1. K3Na2Se4I (R-3m): DD-r2SCANH with spin-orbit coupling smallest vertical gap relative to the band gap Eg, both from DD-r2SCANH 0.00 eV
2. cubic Laves phase SrPt2: r2SCAN meta-GGA solar absorptance αs (flat surface) 40 %, −Re(ε)/Im(ε) at a wavelength of 633 nm 0.49, reflectance at 633 nm 64 %, luminous transmittance in daylight (10 nm film) 27 %, polarization-dependent reflectance difference (633 nm) 0 points, ratio of the two largest principal plasma energies (smaller/larger) 1
3. Mo2O5Cl2 (P-1): r2SCAN+D4 E_exfol 11.8 meV Å⁻²
4. rock-salt CsF: B3LYP computed energy band gap 7.3 eV; vs experiment: band gap = 9.9 eV